With DFT (PBEsol), we obtain for C1 N1 Nb2 in P-6m2, no. 187 (on the lattice of Zr2CN) a bulk resistivity at room temperature of 62.9 μΩ-cm.
Calculations on B2 TaMo with DFT (PBEsol) yield a bulk resistivity at room temperature of 4.2 μΩ-cm.
With r2SCAN meta-GGA, we obtain for Ba1 Hg2 in P6/mmm, no. 191 a bulk resistivity at room temperature of 48.1 μΩ-cm.
Calculations on L12 ZrIr3 (+1.5% biaxial strain in the (001) plane) with DFT (PBEsol) yield a bulk resistivity at room temperature of 10.3 μΩ-cm.
With r2SCAN meta-GGA, we obtain for CaH in P4/nmm a bulk resistivity at room temperature of 11.2 μΩ-cm.
Calculations on Ag2 Au1 Cd1 in P-3m1, no. 164 (on the lattice of AuAg2In) with DFT (PBEsol) yield a bulk resistivity at room temperature of 5.7 μΩ-cm.
Calculations on B2 MgAg in Pm-3m with r2SCAN meta-GGA yield a bulk resistivity at room temperature of 3.8 μΩ-cm. Experimentally, it has a resistivity of 4.873 μΩ cm.
With DFT (PBEsol), we obtain for CuSe in P4/nmm a bulk resistivity at room temperature of 23.6 μΩ-cm.
Calculations on TaTiAl2 in P4/mmm (1 + 1 superlattice) with DFT (PBEsol) yield a bulk resistivity at room temperature of 16.2 μΩ-cm.
Calculations on CsBaAu4 in P6/mmm with r2SCAN meta-GGA yield a bulk resistivity at room temperature of 22.5 μΩ-cm.
Calculations on Ce1 Ge1 N1 Rh1 in P4/nmm, no. 129 with r2SCAN meta-GGA yield a bulk resistivity at room temperature of 29.4 μΩ-cm.
With r2SCAN meta-GGA, we obtain for Sb3 Sn4 in C2/m, no. 12 a bulk resistivity at room temperature of 22.2 μΩ-cm.
With r2SCAN meta-GGA, we obtain for Ba1 H6 Ni1 Rb1 in F-43m, no. 216 a bulk resistivity at room temperature of 26.2 μΩ-cm.
With DFT (PBEsol), we obtain for In2 Li1 Mg3 in P-62m, no. 189 a bulk resistivity at room temperature of 15.0 μΩ-cm.
With r2SCAN meta-GGA, we obtain for NaCl-type SnAs a bulk resistivity at room temperature of 9.4 μΩ-cm. Measurements on it find a resistivity of 50 μΩ cm (298 K).
With DFT (PBEsol), we obtain for NiB in Cmcm (at 6 GPa) a bulk resistivity at room temperature of 9.4 μΩ-cm. Experiment gives NiB (Cmcm) at ambient pressure a resistivity of 50 μΩ cm (295 K).
With r2SCAN meta-GGA, we obtain for body-centered cubic Nb (remark: doubtful) a bulk resistivity at room temperature of 19.3 μΩ-cm. In the lab, it shows a resistivity of 13 μΩ cm (291 K).
Calculations on TiAl3-type NbGa3 with DFT (PBEsol) yield a bulk resistivity at room temperature of 23.9 μΩ-cm.
With r2SCAN meta-GGA, we obtain for N2 Sc1 Zr1 in P4/mmm, no. 123 (1 + 1 superlattice) a bulk resistivity at room temperature of 10.9 μΩ-cm.
Calculations on TaZrC2 in P-4m2 with r2SCAN meta-GGA yield a bulk resistivity at room temperature of 17.8 μΩ-cm.
Calculations on Cu in Fm-3m, no. 225 (+1.6% biaxial strain in the (001) plane) with DFT (PBEsol) yield a bulk resistivity at room temperature of 1.7 μΩ-cm. Experimentally, unstrained Cu (fcc, Fm-3m) has a resistivity of 1.7 μΩ cm (298 K).
Calculations on Mo1 Ru1 Ti2 in P4/mmm, no. 123 with r2SCAN meta-GGA yield a bulk resistivity at room temperature of 11.6 μΩ-cm.
Calculations on B2 ScCu in Pm-3m with DFT (PBEsol) yield a bulk resistivity at room temperature of 21.2 μΩ-cm.
Calculations on C15 TaV2 in Fd-3m, no. 227 (at 6 GPa) with r2SCAN meta-GGA (remark: doubtful) yield a bulk resistivity at room temperature of 102.4 μΩ-cm.